α-cristobalite SiO2 (P41212): calculated and measured properties

Thermal expansion at 300 K. Calculations give 29.46 10⁻⁶/K with PBEsol. Experiment gives 12.5 10⁻⁶/K (α-cristobalite, 293 to 373 K).

Static dielectric constant. Calculations give 4.1 with r2SCAN+rVV10, 4.031 with r2SCAN+D3(BJ), 3.996 with PBE, 4.011 with PBEsol, 4.114 with LDA and 3.919 with r2SCAN. Measurements give 3.81 (cristobalite, ceramic, microwave frequency).

Density. Calculations give 2.375 g/cm³ with LDA, 2.32 g/cm³ with r2SCAN, 2.19 g/cm³ with PBE0, 2.192 g/cm³ with HSE06, 2.31 g/cm³ with r2SCAN0, 2.228 g/cm³ with PBEsol, 2.47 g/cm³ with r2SCAN+rVV10 and 2.174 g/cm³ with PBE. Measurements give 2.3 g/cm³ (low cristobalite, 296 K) and 2.26 g/cm³ (cristobalite, X-ray density, phase in fly ash sintered at 1200 C, X-ray diffraction).

Formation energy. Calculations give -3.073 eV/atom with r2SCAN+D4, -2.93 eV/atom with HSE06, -3.095 eV/atom with r2SCAN0, -3.015 eV/atom with r2SCAN, -2.877 eV/atom with PBEsol, -3.039 eV/atom with r2SCAN+rVV10, -2.781 eV/atom with PBE, -3.027 eV/atom with r2SCAN+D3(BJ), -2.934 eV/atom with PBE0, -2.786 eV/atom with WC, -3.138 eV/atom with LDA, -2.766 eV/atom with PBE+D3, -2.731 eV/atom with AM05 and -2.982 eV/atom with MACE-MPA-0 (machine-learned potential). In the lab it is -907.6 kJ/mol, or -3.1357 eV/atom (formation enthalpy, α-cristobalite, 298.15 K) and -908.3 kJ/mol, or -3.138 eV/atom (formation enthalpy, 298 K).

Electronic dielectric constant. Calculations give 2.263 with r2SCAN+D3(BJ), 2.271 with LDA, 2.2 with r2SCAN, 2.245 with PBE+D3(BJ), 2.22 with PBE, 2.16 with r2SCAN shifted to the HSE06 gap, 2.253 with PBEsol, 2.17 with HSE06 and 2.24 with HSE06, on the structure from r2SCAN+rVV10. In the lab it is 2.21 (in the basal plane) and 2.211 (in the basal plane).

Bulk modulus. Calculations give 20.72 GPa with PBE+D3(BJ), 15.7 GPa with HSE06, 14.84 GPa with PBE, 14.9 GPa with r2SCAN, 22.29 GPa with BKS (force field), 17.12 GPa with rigid-ion Morse (force field), 23.32 GPa with Vashishta (force field), 17.37 GPa with MACE-MPA-0 (machine-learned potential), 15.8 GPa with SevenNet-l3i5 (machine-learned potential), 17.58 GPa with PET-MAD-S 1.6 (machine-learned potential), 14 GPa with PBEsol, 11.34 GPa with LDA, 19.85 GPa with AM05 and 19.23 GPa with BEEF-vdW. In the lab it is 11.5 GPa (α-cristobalite (cristobalite I)) and 16.4 GPa (single crystal, Brillouin scattering).

C66. Calculations give 27.8 GPa with r2SCAN. Experiment gives 25.7 GPa (single crystal, Brillouin scattering).

C11. Calculations give 69 GPa with AM05, 57.91 GPa with PBE, 57.35 GPa with r2SCAN, 72.98 GPa with non-SCC DFTB (tight binding), 59.88 GPa with HSE06, 84.37 GPa with rev-vdW-DF2, 67.09 GPa with BEEF-vdW, 47.4 GPa with LDA, 49.05 GPa with PET-OMAD-S (machine-learned potential), 56.47 GPa with PET-MAD-S 1.6 (machine-learned potential), 61.25 GPa with rigid-ion Morse (force field), 57.23 GPa with r2SCAN+SOC, 57.07 GPa with SevenNet-l3i5 (machine-learned potential) and 52.38 GPa with PBEsol. In the lab it is 59.4 GPa (Brillouin scattering).

Debye temperature. Calculations give 438.8 K with Vashishta (force field), 560.2 K with r2SCAN, 484.2 K with PET-OMat-S+D3(BJ) (machine-learned potential), 528.6 K with PET-OMAD-S (machine-learned potential), 546.1 K with PBEsol, 561.4 K with BEEF-vdW, 555.2 K with MACE-MPA-0 (machine-learned potential), 559 K with non-SCC DFTB (tight binding), 576.3 K with HSE06, 548.8 K with PBE+D3(BJ), 532.2 K with rigid-ion Morse (force field), 548 K with rev-vdW-DF2 and 558.6 K with PBE. Experiment gives 475 K (cristobalite, low-temperature limit).

Entropy at 300 K. Calculations give 47.61 J/(K mol SiO2) with PBEsol. In the lab it is 42.7 J/(mol K) (standard entropy, α-cristobalite, 298.15 K) and 43.4 J/(mol K) (standard entropy, α-cristobalite, 298 K).